TiTaMnNi (space group #216), at the lattice parameters of TiTaMnIr by PBEsol+DMFT => γ 14.152 mJ/(mol K²)
La4In2S (space group C2/m) by r2SCAN => E_hull 55 meV atom⁻¹, cohesive energy 4.40 eV/atom, density of states at the Fermi level 0.80 per eV per atom, band-structure Sommerfeld coefficient γ_band 13.23 mJ/(mol K²), ρ 5.99 g/cc
TaPd₂Cu₂ (space group #12) by r2SCAN => E_hull 24 meV atom⁻¹, cohesive energy 5.04 eV/atom, density of states at the Fermi level 0.28 per eV per atom, band-structure Sommerfeld coefficient γ_band 3.30 mJ/(mol K²), ρ 12.35 g/cc, energy of formation including the spin-orbit interaction -0.250 eV/atom
Ca₅Ru₂N₆ (space group #15) by r2SCAN => E_hull 70 meV atom⁻¹, cohesive energy 4.70 eV/atom, density of states at the Fermi level 0.37 per eV per atom, band-structure Sommerfeld coefficient γ_band 11.4 mJ/(mol K²), ρ 4.10 g/cc
Ir₃Co₅ (space group #119) by PBEsol+DMFT => γ 68.976 mJ/(mol K²)
La₆ZnIn₅ (space group #65) by r2SCAN => E_hull 23 meV atom⁻¹, cohesive energy 3.67 eV/atom, density of states at the Fermi level 0.61 per eV per atom, band-structure Sommerfeld coefficient γ_band 17.4 mJ/(mol K²), ρ 6.70 g/cc
V₂Sn₃S₁₀ (space group #12), 2D sheet, 2-layer slab by PBEsol+DMFT => γ 59.76 mJ/(mol K²)
PdS (space group P42/mmc) by r2SCAN => E_hull 8 meV atom⁻¹, cohesive energy 3.99 eV/atom, density of states at the Fermi level 0.06 per eV per atom, band-structure Sommerfeld coefficient γ_band 0.30 mJ/(mol K²), ρ 6.10 g/cc; vs measured: PdS (P42/m): cohesive energy = 724 kJ/mol (heats of formation), density = 6.7 g/cm³ (300 K)
Ba₂Pd₃PtAs₄ (space group #115) by r2SCAN => E_hull 48 meV atom⁻¹, cohesive energy 4.18 eV/atom, density of states at the Fermi level 0.56 per eV per atom, band-structure Sommerfeld coefficient γ_band 13.1 mJ/(mol K²), ρ 8.54 g/cc, energy of formation including the spin-orbit interaction -0.821 eV/atom
Li₂UMo₂O₁₀ (space group #2) by r2SCAN => vibrational entropy S_vib at T = 50 K 39 J/(mol K), vibrational entropy S_vib at T = 100 K 106 J/(mol K), vibrational entropy S_vib at T = 200 K 236 J/(mol K), vibrational entropy S_vib at T = 298 K 339 J/(mol K), vibrational entropy S_vib at T = 600 K 560 J/(mol K), vibrational entropy S_vib at T = 1000 K 740 J/(mol K); vs measured: standard entropy = 340 J/(mol K) (powder, 298.15 K, adiabatic calorimetry)
Pd₂PtSb₄ (space group #12) by r2SCAN => E_hull 84 meV atom⁻¹, cohesive energy 3.83 eV/atom, density of states at the Fermi level 0.35 per eV per atom, band-structure Sommerfeld coefficient γ_band 5.81 mJ/(mol K²), ρ 9.58 g/cc, energy of formation including the spin-orbit interaction -0.375 eV/atom
CaZrRh (space group #129) by r2SCAN => E_hull 67 meV atom⁻¹, cohesive energy 4.92 eV/atom, density of states at the Fermi level 1.09 per eV per atom, band-structure Sommerfeld coefficient γ_band 7.68 mJ/(mol K²), ρ 5.24 g/cc
Zr₃IrRh₂Zn₃ (space group #189) by PBEsol+DMFT => γ 15.489 mJ/(mol K²)
Sr₂AgIn₃Sn₄ (space group #115) by r2SCAN => E_hull 99 meV atom⁻¹, cohesive energy 2.98 eV/atom, density of states at the Fermi level 0.28 per eV per atom, band-structure Sommerfeld coefficient γ_band 6.6 mJ/(mol K²), ρ 6.21 g/cc, energy of formation including the spin-orbit interaction -0.310 eV/atom
Cu₂GeTe₂Se (space group #44) by r2SCAN+rVV10, harmonic, at constant volume => harmonic heat capacity CV at 298 K (r2SCAN) 143.4 J/(mol K)
ScGa₃O₆ (space group #33) by a learned potential, harmonic, at constant volume, on a structure that the potential relaxed and DFT didn't => lattice specific heat Cv at 298 K (harmonic phonons, ML potential) 182 J/(mol K)
nisbite (nickel diantimonide) (NiSb2) by r2SCAN => isochoric heat capacity CV at T = 50 K 24.6 J/(mol K), isochoric heat capacity CV at T = 100 K 51.0 J/(mol K), isochoric heat capacity CV at T = 200 K 67.2 J/(mol K), isochoric heat capacity CV at T = 298 K 71.1 J/(mol K), isochoric heat capacity CV at T = 600 K 73.8 J/(mol K), isochoric heat capacity CV at T = 1000 K 74.4 J/(mol K)
Ca3WO6 (space group R-3), element: O by harmonic phonons in HSE06 (as a correction to r2SCAN's) => upper-to-lower edge frequency ratio of the lowest phonon band gap (HSE06, 1 if no gap) 1.05, zero-point vibrational energy calculated with HSE06 64.6 meV atom⁻¹, HSE06 vibrational entropy S_vib at 298 K 192 J/(mol K), isochoric phonon heat capacity at 298 K (harmonic, HSE06 hybrid functional) 194 J/(mol K), O-projected mean phonon frequency ⟨ω⟩ from HSE06 430 cm⁻¹, average force constant of oxygen (HSE06) 205 N/m
EuCoSiN (space group P4/nmm) by r2SCAN => E_hull 0.0 meV atom⁻¹, cohesive energy 5.07 eV/atom, density of states at the Fermi level 0.72 per eV per atom, band-structure Sommerfeld coefficient γ_band 6.80 mJ/(mol K²), ρ 7.32 g/cc
Mg₂RuIrZn₂ (space group #8), 2/2 SL by PBEsol+DMFT => γ 15.834 mJ/(mol K²)
NpSn₂S₄ (space group #65) by r2SCAN+rVV10 => E_hull 112 meV atom⁻¹, cohesive energy 4.45 eV/atom, density of states at the Fermi level 0.08 per eV per atom, band-structure Sommerfeld coefficient γ_band 1.26 mJ/(mol K²), ρ 5.27 g/cc, energy of formation including the spin-orbit interaction -0.988 eV/atom
Zr₄NiSn (space group #97) by PBEsol+DMFT => γ 21.594 mJ/(mol K²)
vanadium(II) sulfide (VS) (space group #187) by r2SCAN => lowest optical phonon frequency at Γ (imaginary shown as negative) 394.9 cm⁻¹, mean linear thermal expansivity at 300 K 8.560 ppm/°C, linear thermal expansivity normal to the c-axis at 300 K 8.664 ppm/°C, linear expansion coefficient α∥c at 300 K 8.351 ppm/°C, average Grüneisen parameter at 300 K 1.666, molar heat capacity at constant pressure and 300 K 43.40 J/(mol K)
CsInZr₆F₂₆ (space group #156) by a learned potential, harmonic, at constant volume, without any electrons' part, on a structure that the potential relaxed and DFT didn't => lattice specific heat Cv at 298 K (harmonic phonons, ML potential) 700 J/(mol K)